Calculated properties

According to Boltzmann equation in r2SCAN, CsAsTeO$_6$ (space group P312) has a coherence fraction κ$_C$/(κ$_P$ + κ$_C$) at 300 K from r2SCAN BTE calculations of 2.06 %, a κ$_{ph}$ anisotropy ratio (max/min, 300 K, r2SCAN-BTE) of 7.09, a lattice thermal conductivity along the least conductive direction at 300 K (BTE, r2SCAN) of 1.22 W m⁻¹ K⁻¹, a mean relative spectral width of the phonon modes at 300 K from Boltzmann transport theory at the r²SCAN level of 1.12 % and an avg. lattice thermal conductivity (LTC) at 300 K with the r2SCAN meta-GGA of 6.2 W m⁻¹ K⁻¹.

At the r2SCAN level, ErTb$_{2}$K$_{3}$O$_{6}$ (space group C2/m, No. 12) shows a mean Bader charge on potassium atoms of 0.81 e, a mean Bader charge on terbium atoms of 2.11 e, a mean Bader charge on erbium atoms of 2.12 e and a mean Bader charge on oxygen atoms of -1.46 e.

According to r2SCAN, AuCr$_4$S$_8$ (space group F$\bar{4}$3m) has a mass density of 4.53 g cm⁻³.

According to HSE06 + SOC, electrons in Sr2ZnMoO6 (space group Fm-3m) has a maximum PF/τ at 300 K of 21 ×10¹⁰ W/(m K² s), a maximum PF/τ at 600 K of 45 ×10¹⁰ W/(m K² s) and a maximum PF/τ at 900 K of 54 ×10¹⁰ W/(m K² s).

According to r2SCAN with HSE06 band edges, a S$_{\mathrm{Cd}}$ center in Mg$_5$CdS$_6$ (space group C2/m) (in the growth environment that most promotes this defect) (remark: further charges may be stable) has a charge-state +2 formation energy (E$_F$ at the VB maximum) of 0.35 eV, a charge-state +1 formation energy (E$_F$ at the VB maximum) of 1.03 eV, a charge-state 0 formation energy (E$_F$ at the VB maximum) of 2.27 eV and a charge-state -2 formation energy (E$_F$ at the VB maximum) of 4.95 eV.

According to r2SCAN, In4AlSb5 (space group I-4m2) (+0.75% shear strain between [110] and [001]) has a lowest zone-center optical phonon frequency (negative if imaginary) of 36.64 1/cm.

At the r2SCAN level, BaNp$_2$N$_4$ (space group Fd$\bar{3}$m) shows an EFG asymmetry parameter η at the N site of 0.00.

According to r2SCAN, Zn2Ga8Al (space group C2/m) (remark: elastically unstable) has a mass density of 5.81 g cm⁻³.

According to MACE-MPA-0 (machine-learned potential), Nb$_3$Fe$_2$Pd (space group P4/mmm) has a highest zone-center phonon frequency of the computed cell of 236.6 1/cm.

At the r2SCAN level, interfacial Sc_Ni in NiSi$_2$(110)/Si(110) (1.59×10¹⁴ atoms/cm²) (remark: another sort of site lies lower; a lone dopant may differ; an idealized interface; this method failed its lab check) shows an impurity segregation energy (interface minus bulk NiSi$_2$) of -1.55 eV and a Δφ$_{Bn}$, doped minus clean interface of -0.16 eV.

According to r2SCAN, a Ca$_{\mathrm{V}}$ center in A15 V$_3$Pd (site fraction 1/24) has a substitution energy E$_{sub}$ of 2.6 eV.

At the r2SCAN level, BaPt6B3 (space group P1) shows an unscreened plasma frequency of 3.11 eV, an rms electron group velocity at E$_F$ of 4.73 ×10⁵ m/s, an interconnect figure of merit ρλ of 25.9 ×10⁻¹⁶ Ω m², a smallest intraband plasma frequency of 2.38 eV, a largest intraband plasma frequency of 3.95 eV and a ρλ product along the best axis of 16.5 ×10⁻¹⁶ Ω m².

According to r2SCAN with HSE06 band edges, crystalline Ag3Ti on amorphous ZrO2 with 4.5 O/nm² between them (remark: a learned potential made the glass; doubtful) has an E$_F$ − E$_v$ at the interface of 3.655 eV.

According to r2SCAN, Y$_3$IrO$_6$ (space group R$\bar{3}$) has a magnetic moment of 0.0 μ_B/atom.

At the r2SCAN shifted to the HSE06 gap level, Li4HfRuO6 (space group C2) shows a refractive index in the long-wavelength limit of 2.10, an electronic dielectric constant of 4.41, a real refractive index (589 nm) of 2.29, a birefringence in the long-wavelength limit of 0.171, a birefringence Δn at 589 nm of 0.497 and a threshold energy for direct absorption of 1 per micrometer of 1.96 eV.

According to r2SCAN, Ti3PO (space group Cmcm) has an Im ε$_{inter}$ at ħω = 3 eV of 12 and an Im ε$_{inter}$ at ħω = 5 eV of 10.

At the r2SCAN+rVV10 level, BaTa$_3$Se$_6$ (space group P6$_3$/mcm) shows an atomic volume of 26 Å³/atom.

According to r2SCAN+U, Li$_4$Cr$_2$Sn$_3$V$_3$O$_{16}$ (space group P1) has a V 3d electron count per atom (filled states) of 3.1, a VBM-referenced center of mass of the occupied V 3d partial DOS of -2.64 eV, an O 2p electron count per atom (filled states) of 5.0 and a VBM-referenced center of mass of the occupied O 2p partial DOS of -3.94 eV.

At the HSE06 level, Cu$_3$TiBr$_2$F$_6$ (space group C2/m) shows a calculated E$_{gap}$ of 0.4 eV.

According to r2SCAN, LiSr$_2$Fe$_2$N$_3$ (space group C2/c) (for T = 600 K) has an a-axis lattice thermal conductivity of 2.9 W m⁻¹ K⁻¹, a lattice thermal conductivity along the b axis of 2.6 W m⁻¹ K⁻¹ and a lattice thermal conductivity along the c axis of 2.5 W m⁻¹ K⁻¹.

According to r2SCAN+rVV10, Ba6AsSe2I3 (space group C2/m) has a V$_{zz}$ at the As nucleus of 1.96 ×10²¹ V/m², an EFG asymmetry parameter η at the As site of 0.02, a magnitude of the As quadrupole coupling constant of 14.7 MHz, a highest nuclear quadrupole resonance frequency of arsenic of 7.37 MHz, a V$_{zz}$ at the Se nucleus of 1.66 ×10²¹ V/m² and an EFG asymmetry parameter η at the Se site of 0.05.

At the HSE06 level, Sr$_3$Te$_2$Se (space group P$\bar{3}$m1) shows an electronic dielectric constant of 5.13, an optical refractive index of 2.27, a birefringence of 0.005, a sub-gap reflectivity R of 0.150 and an α$_e$ of 28.8 Å³ per formula unit.

According to r2SCAN+rVV10 and r2SCAN, Ag$_4$Hg$_3$Sn$_2$Se$_9$ (space group P1) has an average electronic permittivity ε$_{el}$ of 9.30.

At the r2SCAN level, Ca2Au2Sn3 (space group C2/m) shows a V$_{zz}$ at the Ca nucleus of 1.23 ×10²¹ V/m², an EFG asymmetry parameter η at the Ca site of 0.25, a magnitude of the Ca quadrupole coupling constant of 1.22 MHz and a highest nuclear quadrupole resonance frequency of calcium of 0.259 MHz.

At the r2SCAN level, Ta$_3$SiS$_6$ (space group P6$_3$/mcm) shows a Ta–S nearest-neighbor distance of 2.47 Å and a Si–S nearest-neighbor distance of 2.55 Å.

At the HSE06 level, Mn$_2$Cm$_3$Sb$_3$O$_{14}$ (space group R$\bar{3}$m) shows a calculated smallest direct gap of 2.27 eV and a calculated E$_g$ (with SOC) of 2.21 eV.

According to r2SCAN+rVV10, PtSe2 (space group R-3m) (at 300 K) has a lattice thermal conductivity of 41 W m⁻¹ K⁻¹, an isotopically pure lattice thermal conductivity of 43 W m⁻¹ K⁻¹, a phonon thermal conductivity κ$_{ph}$ in grains of size 100 nm of 18 W m⁻¹ K⁻¹, a thermal diffusivity due to phonons of 23 mm²/s, a volumetric specific heat at constant volume of 1.78 MJ/(m³ K) and a heat-capacity-weighted anharmonic linewidth (% of frequency) of 0.27. In the lab, PtSe2 (P-3m1) shows a thermal conductivity of 4.6 W/(m K) (give or take 0.7, along c, at room temperature, by frequency-domain thermoreflectance, on a bulk crystal).

According to HSE06 + SOC, electrons in Cu$_2$CdSiSeS$_3$ (space group Cm) has a (PF/τ)_max (900 K, abs(S) ≥ 100 μV/K) of 9.3 ×10¹⁰ W/(m K² s).

According to r2SCAN+U, Cs$_2$RbNpCl$_6$ (space group P2$_1$/c) has a magnetic moment of 0.4 μ_B/atom.

At the r2SCAN level, CoZr7O16 (space group P1) shows an atomic volume of 12 Å³/atom.

At the HSE06 level, LuRu$_2$GeC (space group Cmcm) shows a calculated E$_{gap}$ of 0.0 eV.

At the r2SCAN+rVV10 level, amorphous Si56Mg38Al6 oxide (remark: a learned potential made the glass) shows a k$_{min}$(300 K) in the Cahill-Pohl model of 1.2 W m⁻¹ K⁻¹, a Cahill–Pohl κ$_{min}$(T → ∞) of 1.4 W m⁻¹ K⁻¹, a longitudinal sound speed c$_L$ of 6.54 km/s and a transverse speed of sound of 3.65 km/s.